The element vanadium has an electron affinity of 0.53 eV.

Tables give the electron affinity of chromium as 0.68 eV.

The electron affinity of manganese is not positive, as its atom forms no stable anion.

Iron's electron affinity is 0.15 eV.